Measured properties

Measurements on ZrMn6Ge6 (P6/mmm, Z = 1, diffraction) yield a volume of the conventional unit cell of 185.6 Å³.

Measurements on CaWO4 (scheelite, I41/a, Z = 4) yield a volume of the conventional unit cell of 313.9 Å³.

By experiment, one obtains for Bi2OS2 (tetragonal layered, CeOBiS2 type, P4/nmm, 10 atoms per cell, 300 K, synchrotron powder XRD) a volume of the conventional unit cell of 216.5 Å³.

By experiment, one obtains for LuSF (P4/nmm, 6 atoms per cell, 293 K, powder X-ray diffraction) a volume of the conventional unit cell of 92.88 Å³.

By experiment, one obtains for PrMo6Se8 (rhombohedral, R-3, 45 atoms per cell, hexagonal axes) a volume of the conventional unit cell of 928.9 Å³.

Measurements on C5H10O3N2 (P212121, 80 atoms per cell, 150 K, diffraction) yield a volume of the conventional unit cell of 690.3 Å³.

Measurements on C7H6S5 (P-1, Z = 2, 291 K, diffraction) yield a volume of the conventional unit cell of 502.9 Å³.

By experiment, one obtains for UO2 (fluorite, Fm-3m, 12 atoms per cell, X-ray diffraction) a volume of the conventional unit cell of 164.6 Å³.